Computed values

Task: estimate the DFT (PBEsol) result for YSc2GaN4 (Pm, No. 6).
Answer: low-frequency dielectric constant 17.8

Task: estimate the DFT (r2SCAN) result for TiCoGe (P-62m, No. 189) (-3.6% axial strain in the [11-20] direction) (remark: without LO-TO splitting).
Answer: highest optical phonon frequency at Γ 330 cm⁻¹

Q: What does hybrid DFT (HSE06) give for Cu2HgSiS4 (I-42m)?
A: The net magnetic moment μ is 0.00 μ_B/atom.

Task: estimate the LDA+U result for cobalt trifluoride (Pm-3m, No. 221).
Answer: density of states N(E) averaged over approximately EF ± 0.2 eV 0.614 states/eV per atom, Fermi-surface average of vF 2.191 10⁵ m/s, spin polarisation near the Fermi level -99.82 % and largest single-site spin moment (m_max) 3.246 Bohr magnetons
Experimentally, CoF3 (R-3c) has an ordered moment of 4.4 μB (for Co, 4.2 K).

Task: estimate the DFT (r2SCAN) result for Y2FeCrO6 (21-1) (P21/c, No. 14).
Answer: surface ionization energy 5.27 eV

Task: estimate the DFT (r2SCAN) result for lithium tetrafluoroborate (P3121, No. 152).
Answer: modulus of rigidity 6.4 GPa, Young's modulus 16.2 GPa, Poisson's ratio 0.26, D_calc 2.13 g/cm^3, bulk modulus B 10.7 GPa and Ranganathan–Ostoja-Starzewski anisotropy index 0.54
Experiment gives it a density of 1.967 g/cm³.

Task: estimate the DFT (r2SCAN) result for TbNb6Sn6 (P6/mmm) (remark: 4f levels left out).
Answer: computed band-gap energy 0.00 eV

Task: estimate the DFT (PBEsol) result for CaAuZn2 (R3m).
Answer: softest optical mode frequency at q = 0 (negative if unstable) 40.22 cm⁻¹, phonon resistivity ρph perpendicular to c at T = 300 K 19.11 μΩ cm, c-axis ρe-ph at 300 K 51.69 μΩ cm, electron-phonon coupling constant λ 0.912 and average distance an electron travels between collisions at 300 K 4.499 nm

Task: estimate the hybrid DFT (HSE06) result for Ba2F5 (Ibam, No. 72).
Answer: computed spin-resolved band gap (one channel) 9.57 eV

Task: estimate the r2SCAN shifted to the HSE06 gap result for silver metasilicate (P212121, No. 19).
Answer: long-wavelength refractive index 2.01, clamped-ion dielectric permittivity ε(∞) 4.04, real refractive index (589 nm) 2.10, long-wavelength birefringence 0.019, optical anisotropy Δn (589 nm) 0.050 and direct absorption edge (α = 1 μm⁻¹) 2.51 eV

Q: What does a dielectric-dependent hybrid + SOC give for a β-Ga2O3/β-Al1.5Ga0.5O3 heterostructure (substrate: β-Al0.5Ga1.5O3(001)) (remark: this method failed a lab check: barrier for holes)?
A: The valence band offset (first layer relative to the second layer) is 0.286 eV.

Q: What does DFT (r2SCAN) give for Ti6MnCo (I4/mmm, No. 139) (pressurized to 1.5 GPa)?
A: The unit cell dimension a is 4.201 Å, the lattice parameter c is 13.48 Å, the D_calc is 5.599 g/cm^3, the ⟨dNN⟩ is 2.622 Å, the min. Mn–1NN distance is 2.558 Å and the longest Mn bond length in the first coordination shell is 2.558 Å.

Task: estimate the DFT (r2SCAN) result for Sr3Al3Ge2 (Cmcm, No. 63).
Answer: Al–Al nearest-neighbor distance 2.50 Å, shortest Al–Ge bond length 2.53 Å, shortest Sr–Al bond length 3.25 Å and shortest Sr–Ge bond length 3.28 Å

Q: What does r2SCAN+rVV10 shifted to the HSE06 gap give for BaAu2Te2 (I41/amd, No. 141)?
A: The computed excess of the optical onset over the energy gap is 0.07 eV, the direct absorption edge (α = 10 μm⁻¹) is 3.23 eV, the direct optical absorption coefficient α at λ = 589 nm is 1.9 per μm and the ideal solar cell efficiency for a 0.5 μm thick absorber with direct absorption only is 23.2 %.

Task: estimate the DFT (r2SCAN) result for SrRh2Si2 (I4/mmm, No. 139).
Answer: mean Bader atomic volume of strontium 17.2 Å³, mean Bader atomic volume of rhodium 20.1 Å³ and mean Bader atomic volume of silicon 16.3 Å³

Task: estimate the r2SCAN+rVV10 result for Fe-57 Mossbauer data on C12H18FeO6Sn (P-1, No. 2).
Answer: isomeric shift of Fe referred to alpha iron -0.29 mm/s, quadrupole splitting (QS) at the Fe site 2.47 mm/s, electric field gradient Vzz at Fe 14.8 ×10²¹ V/m² and η of the EFG at Fe 0.16

Task: estimate the hybrid DFT (HSE06) result for SrCuSeF (P4/nmm, No. 129) ((001)-plane biaxial strain: -1.5%).
Answer: computed direct band gap 2.566 eV and median energy of optical excitations 7.178 eV
Experimentally, SrCuSeF (P4/nmm) has an optical gap of 2.8 eV (at an unstated temperature, by optical transmission, on a film).

Q: What does DFT (r2SCAN) give for a neutral Te vacancy in GaMo4Te4Se4 (F-43m, No. 216) (under tellurium-rich conditions)?
A: The defect formation energy without geometry optimisation is 3.15 eV and the ΔM_tot is 0.0 Bohr magnetons.

Q: What does DFT (r2SCAN) give for bcc sodium?
A: The modulus of rigidity is 2.9 GPa, the Young's modulus is 7.8 GPa, the Poisson's ratio is 0.33, the D_calc is 1.01 g/cm^3, the bulk modulus B is 7.7 GPa and the Ranganathan–Ostoja-Starzewski anisotropy index is 7.5.
Experiment gives Na (Im-3m) a shear modulus of 2.53 GPa, a Young's modulus of 6.8 GPa (bcc), a Poisson's ratio of 0.315, a density of 0.968 g/cm³ (bcc, 293 K) and a bulk modulus of 6.7 GPa (from measured elastic constants).

Task: estimate the DFT (r2SCAN) result for monoclinic Cu2SiS3 (at T = 300 K).
Answer: a-axis lattice thermal conductivity 3.8 W/m·K, lattice thermal conductivity along the b axis 3.8 W/m·K and κph ∥ c 4.6 W/m·K
As measured, Cu2SiS3 (Cc) has a thermal conductivity of 1.2 W/(m K) (low-temperature allotrope, polycrystal, 298 K).

Q: What does r2SCAN+rVV10 give for a neutral Zn vacancy in ordered Mg0.5Zn0.5O (P3m1, No. 156) (under zinc-rich conditions)?
A: The formation energy is 6.55 eV.

Q: What does DFT (r2SCAN) give for Yb2Zn3Ge3 (C2/m)?
A: The plasma energy is 2.34 eV, the square root of the mean-square Fermi velocity is 2.83 ×10⁵ m/s, the product of electrical resistivity ρ and carrier mean free path λ is 27.0 ×10⁻¹⁶ Ω m², the lowest free-carrier plasma energy is 2.00 eV, the largest intraband plasma frequency is 2.86 eV and the ρλ product along the best axis is 18.0 ×10⁻¹⁶ Ω m².

Q: What does DFT (r2SCAN) give for KVO2(SeO4)·3H2O (P21)?
A: The electric field gradient Vzz at K is -1.40 ×10²¹ V/m², the η of the EFG at K is 0.77, the absolute value of eQV_zz/h at the potassium nucleus is 2.04 MHz, the K NQR frequency ν_NQR (highest line) is 1.12 MHz, the electric field gradient Vzz at V is -7.10 ×10²¹ V/m² and the η of the EFG at V is 0.85.

Task: estimate the r2SCAN+U+rVV10 result for Cs2LiTiCl6 (Immm, No. 71).
Answer: computed direct band gap 1.55 eV

Task: estimate the r2SCAN+rVV10 result for Ta4MoOSe9 (R3m, No. 160).
Answer: electric field gradient Vzz at Mo -7.80 ×10²¹ V/m², η of the EFG at Mo 0.00, absolute value of eQV_zz/h at the molybdenum nucleus 4.15 MHz, Mo NQR frequency ν_NQR (highest line) 1.24 MHz, electric field gradient Vzz at O -5.32 ×10²¹ V/m² and η of the EFG at O 0.00

Q: What does r2SCAN+rVV10 give for Tl2HgPuS4 (P2/m, No. 10)?
A: The splitting between the top valence band and the next same-spin band is 0.35 eV.

Q: What does DFT (r2SCAN) give for Nb3AsP2 (100) (Fdd2, No. 43) (film 3.6 angstroms in thickness)?
A: The surface ionization energy is 4.50 eV.

Q: What does r2SCAN+rVV10 with HSE06 band edges give for a film of ε-GaSe(0001) on Na4OI2(001)?
A: The valence band offset (film relative to the substrate) is -0.0352 eV and the conduction band offset (film relative to the substrate) is -1.98 eV.

Q: What does MACE-MPA-0 (machine-learned potential) give for YTiNO2 (I212121, No. 24)?
A: The volume is 11.9 Å³/atom.

Task: estimate the r2SCAN+rVV10 result for ferroelectric orthorhombic HfO2(100)/CaSO4(010).
Answer: closest atomic contact across the interface 2.31 Å

Task: estimate the DFT (r2SCAN) result for Co2B (I4/mcm).
Answer: single-axis rms displacement u_rms (Co, 298 K) 0.058 Å and single-axis rms displacement u_rms (B, 298 K) 0.077 Å

Q: What does r2SCAN on a learned potential's paths give for V(Ir) migration in L10 MnIr (path: the easiest)?
A: The barrier height for migration is 2.46 eV.